Calculated properties

formula & symmetry & system & method & remark & result & experimental value \\
\hline
SrPd$_{2}$P$_{2}$ & I4/mmm & - & PET-OMAD-S (machine-learned potential) & without LO-TO splitting & highest-frequency Γ mode without LO–TO splitting 378 cm^-1 & - \\
Na$_{2}$HI & P4/mmm & - & MS2 & - & conduction-band effective mass 0.44 m_e & - \\
BaEuO2 & Fd-3m & - & GGA-PBE & - & volume per atom 18.6 Å3/atom & - \\
Ba$_{2}$SrTeO$_{6}$ & C2/m & - & r²SCAN & - & ρ$_{calc}$ 6.12 g/cm^3; energy above the convex hull of competing phases -45 meV atom⁻¹; crystal binding energy relative to isolated atoms 5.08 eV atom⁻¹ & - \\
ordered PbZr$_{0.5}$Ti$_{0.5}$O$_{3}$ & I4mm & N atom occupying an O lattice site (site 1 of 3), 16.7% N & rSCAN & - & total spin moment m$_{s}$ of the cell 0.999 μ_B; highest spin magnetic moment among all atomic sites 0.557 μ_B & - \\
half-Heusler HfNiSn & - & +2.4% biaxial strain in the (001) plane & HSE & - & calculated VBM–CBM gap 0.30 eV & HfNiSn (F-43m): band gap = 0.49 eV (roughly, above 200 K, from the activation of conduction, on a single crystal) \\
Mn$_{2}$CrO$_{6}$ & Cm & - & r²SCAN+U & - & total magnetic moment per atom 0.00 μ_B/atom & - \\
KGdO2 & R-3m & - & r²SCAN & - & total magnetic moment per atom 0.00 μ_B/atom & - \\
Hf3NbC4 & Pm-3m & - & GGA-PBE & - & ΔH$_{f}$ -0.91 eV atom⁻¹ & - \\
RbAsO$_{2}$ & Ibam & - & DD-r²SCANH with spin-orbit coupling & - & calculated VBM–CBM gap 5.89 eV & - \\
Mg6HgCd2 & P-62m & - & r²SCAN & - & ΔH$_{f}$ -0.14 eV atom⁻¹ & - \\
MgGeTeO6 & P312 & - & r²SCAN & - & ρ$_{calc}$ 5.47 g/cm^3; energy above the convex hull of competing phases -2 meV atom⁻¹; crystal binding energy relative to isolated atoms 4.56 eV atom⁻¹ & - \\
RuCuTi$_{2}$ & P4/mmm & - & GGA-PBEsol & - & ρ$_{calc}$ 7.697 g/cm^3; mean nearest-neighbour (NN) spacing 2.630 Å; cell length a 3.054 Å; unit-cell parameter c 6.021 Å; Ti-site bond length averaged over the 14 nearest neighbours 2.807 Å & - \\
Li$_{2}$MnF$_{4}$ & P2$_{1}$/c & - & r²SCAN+U & - & ρ$_{calc}$ 3.17 g/cm^3; energy above the convex hull of competing phases 34 meV atom⁻¹ & - \\
Rb$_{2}$KYF$_{6}$ & R$\bar{3}$ & - & TASK & - & calculated difference between the minimum direct gap and the fundamental gap with the TASK functional 0.06 eV & - \\
KLi$_{2}$Cu$_{3}$As$_{2}$ & R$\bar{3}$m & - & r²SCAN+rVV10 & - & ΔH$_{f}$ -0.39 eV atom⁻¹ & - \\
Sr$_{2}$Pt$_{2}$Be & Immm & - & r²SCAN & - & volume per atom 22.3 Å3/atom & - \\
PbSeO3 & P21/m & - & r²SCAN+rVV10 & - & ε$_{s}$ 28.9 & - \\
Be4Ni2N3 & P-3m1 & - & GGA-PBE & - & bulk modulus B 188 GPa & - \\
ordered Zr$_{0.25}$Ti$_{0.5}$Hf$_{0.25}$N & P4mm & - & MACE-MPA-0 (machine-learned potential) & - & bulk modulus B 260 GPa & - \\
Sc$_{3}$P$_{2}$ & Pnma & - & r²SCAN & - & total magnetic moment per atom 0.00 μ_B/atom & - \\
MoAl$_{3}$ & I4/mmm & - & MACE-MPA-0 (machine-learned potential) & - & bulk modulus B 152 GPa & - \\
ZrOS & Pnma & - & GGA-PBE & - & total magnetic moment per atom 0.00 μ_B/atom & - \\
ZrIBr$_{2}$ & Pmmn & - & r²SCAN+rVV10 & - & total magnetic moment per atom 0.00 μ_B/atom & - \\
CsSrF$_{3}$ & Im$\bar{3}$ & - & r²SCAN & - & total magnetic moment per atom 0.00 μ_B/atom & - \\
gugiaite (Ca$_{2}$BeSi$_{2}$O$_{7}$) & - & - & r²SCAN & - & calculated VBM–CBM gap 5.80 eV & - \\
NaLuO2 & R-3m & - & HSE & - & electronic contribution to the dielectric constant 3.24; lowest optical phonon frequency ω$_{opt}$(Γ) 129 cm^-1; highest Γ-point phonon frequency including LO–TO splitting 561 cm^-1 & - \\
rock-salt ScN & Fm-3m & - & MACE-MPA-0 (machine-learned potential) & - & ΔH$_{f}$ -1.96 eV atom⁻¹ & formation enthalpy = -75 kcal/mol (298 K) \\
β-Si$_{3}$N$_{4}$ & - & started as P63/m & LDA & - & direction-averaged optical dielectric constant 4.301 & electronic permittivity = 4 \\
BaHoFe2O5 & P4/mmm & - & GGA-PBE & 4f moments left out & maximum atomic magnetic moment μ$_{max}$ 3.20 μ_B; saturation magnetic polarisation J$_{s}$ 0.00 T; abs(P(E$_{F}$)) 0.0 %; energy of the lowest non-ferromagnetic order relative to the ferromagnetic state -94 meV per magnetic atom & - \\
AlBNAs & R3m & -2% biaxial strain in the (0001) plane & revPBE & - & energy relative to the unstrained structure 12.53 meV atom⁻¹; avg. in-plane stress (+ = tension) -8.067 GPa & - \\
Na3PtAu2In3 & P-62m & - & GGA-PBE & - & ΔH$_{f}$ -0.38 eV atom⁻¹ & - \\